AM05 predicts that GaNb [P21/m] has a density of states within about 0.4 eV of the Fermi level of 0.316 states/eV per atom.
HSE12s gives Vac_In⁰ (next to 3 N) in Ga3In3N4As2 [Cm] (36-atom cell) a density of states within about 0.4 eV of the Fermi level of 0.058 states/eV per atom.
rMS-RPBEl predicts that Au3AgLa4 [Pm] has a density of states within about 0.4 eV of the Fermi level of 0.847 states/eV per atom.
hybrid DFT (HSE06) gives Al4NiPt3La2 [P-4m2] a density of states within about 0.4 eV of the Fermi level of 0.588 states/eV per atom.
DFT-PBEsol gives Vac_N⁰ in MoHfN [P3m1] (27-atom cell) a density of states within about 0.4 eV of the Fermi level of 0.430 states/eV per atom.
r²SCAN+rVV10 gives Ca_Mg in Ni2Sc3Mg [P4/mmm] (25% Ca) a density of states within about 0.4 eV of the Fermi level of 0.741 states/eV per atom.
TM gives FeMn3Se4F4 [P3m1] a density of states within about 0.4 eV of the Fermi level of 0.545 states/eV per atom, a spin polarisation near the Fermi level of 23.07 % and a largest spin moment on one atom of 3.875 μB.
hybrid DFT (HSE06) predicts that Sr8RuIr3 [Pm-3m] (+1% uniaxial strain along [111]) has a density of states within about 0.4 eV of the Fermi level of 0.602 states/eV per atom, an energy relative to the unstrained cell of 0.121 meV/atom and a uniaxial stress, positive in tension of 0.148 GPa.
DFT (r2SCAN) predicts that Ti2Si3Nb2C7 [Cm] has a density of states within about 0.4 eV of the Fermi level of 0.275 states/eV per atom.
optPBE-vdW predicts that Ru2Mn2ScLuSi4 [C222] has a density of states within about 0.4 eV of the Fermi level of 0.517 states/eV per atom, a spin polarisation near the Fermi level of -8.66 % and a largest spin moment on one atom of 2.533 μB.
r²SCAN+SOC predicts that Nb2N3 [Pnma] has a density of states within about 0.4 eV of the Fermi level of 0.267 states/eV per atom.
optB88-vdW gives Pd4Hf3Ge2Si2 [C2/m] a density of states within about 0.4 eV of the Fermi level of 0.336 states/eV per atom.
DFT (r2SCAN) predicts that Hf2Al [I4/mcm] has a density of states within about 0.4 eV of the Fermi level of 0.978 states/eV per atom and a highest zone-centre vibration of the computed cell of 410.0 cm⁻¹.
BLYP predicts that IrMn2O4 [Cmmm] has a density of states within about 0.4 eV of the Fermi level of 0.322 states/eV per atom, a spin polarisation near the Fermi level of 61.45 % and a largest spin moment on one atom of 4.034 μB.
LDA (VWN) gives PdFeLaSb2 [P4/nmm] a density of states within about 0.4 eV of the Fermi level of 0.899 states/eV per atom.
hybrid DFT (HSE06) predicts that Pd_Ga⁰ in Ga2Pd9Ta [P4/mmm] (48-atom cell) has a density of states within about 0.4 eV of the Fermi level of 0.351 states/eV per atom.
hybrid DFT (HSE06) gives Sb_Ge (8-fold site) in Pd25Ge9 [P-3] (1 in 9) a density of states within about 0.4 eV of the Fermi level of 0.315 states/eV per atom.
hybrid DFT (HSE06) predicts that Mo3TiSe2Te6 [P3m1] (-1% uniaxial strain along [1-100]) has a density of states within about 0.4 eV of the Fermi level of 0.128 states/eV per atom.
DFT-PBEsol predicts that Cu3CoNiTa [R3m] has a density of states within about 0.4 eV of the Fermi level of 0.753 states/eV per atom, a shear modulus (Hill average) of 77.84 GPa, a Young's modulus (Hill average) of 208.5 GPa, a highest zone-centre vibration of the computed cell of 435.4 cm⁻¹, an energy of mixing from TaNiCu4 and TaNiCo4 in the F-43m structure of 35.19 meV/atom and a Poisson's ratio (Hill average) of 0.339.
hybrid DFT (HSE06) predicts that UPdGa [P31m] has a density of states within about 0.4 eV of the Fermi level of 0.421 states/eV per atom, a spin polarisation near the Fermi level of 4.37 % and a largest spin moment on one atom of 2.084 μB.
DFT (r2SCAN) gives Sn2Mn3 [Pnma] (-2.25% biaxial strain in the (001) plane, other dimensions held) a density of states within about 0.4 eV of the Fermi level of 0.674 states/eV per atom, a spin polarisation near the Fermi level of -26.93 % and a largest spin moment on one atom of 3.061 μB. Experiment gives unstrained Sn2Mn3 (Pnma) an ordered moment of 3 μB (powder, for Mn, neutron diffraction at low temperature).
DFT (r2SCAN) gives Cd_Ni in NiCu2AsS4 [I-42m] (1 in 4) a density of states within about 0.4 eV of the Fermi level of 0.444 states/eV per atom.
rev-vdW-DF2 predicts that Al3Pt4MgCa2 [P-4m2] has a density of states within about 0.4 eV of the Fermi level of 0.422 states/eV per atom.
BEEF-vdW gives RhZnTi4 [P4/nmm] (at 16 GPa) a density of states within about 0.4 eV of the Fermi level of 0.696 states/eV per atom.
r²SCAN+SOC predicts that Ta substituting for Ti in gamma-TiAl [P4/mmm] (1 in 16) has a density of states within about 0.4 eV of the Fermi level of 0.782 states/eV per atom.
rMS-RPBEl predicts that Se_Te (4-fold site) in Sn3MoS4Te4 [Cm] (1 in 8) (remark: doubtful: the cells may differ in a second way, such as a distortion that only some of them made, so their differences needn't come from the stated change) has a density of states within about 0.4 eV of the Fermi level of 0.392 states/eV per atom.
hybrid DFT (HSE06) gives ZnAgCaSi2 [I-4m2] a density of states within about 0.4 eV of the Fermi level of 0.161 states/eV per atom.
hybrid DFT (HSE06) gives Ga4Co2Fe [I4/mmm] (remark: doubtful: the cells may be in different spin or electronic states, so their differences needn't come from the stated change) a density of states within about 0.4 eV of the Fermi level of 0.308 states/eV per atom.
DFT-PBEsol predicts that Ni3La2P4 [P-4m2] has a density of states within about 0.4 eV of the Fermi level of 0.404 states/eV per atom.
DFT (LDA) gives NiMnYGe2 [F222] a density of states within about 0.4 eV of the Fermi level of 0.894 states/eV per atom, a spin polarisation near the Fermi level of -16.31 % and a largest spin moment on one atom of 1.231 μB.
AM05 predicts that a neutral Sn vacancy in SnGeSi3 [C2/m] (30-atom cell) has a density of states within about 0.4 eV of the Fermi level of 0.193 states/eV per atom.
hybrid DFT (HSE06) gives O_i⁰ in Hf4SnC2Bi [P-6m2] (32-atom cell) a density of states within about 0.4 eV of the Fermi level of 0.301 states/eV per atom.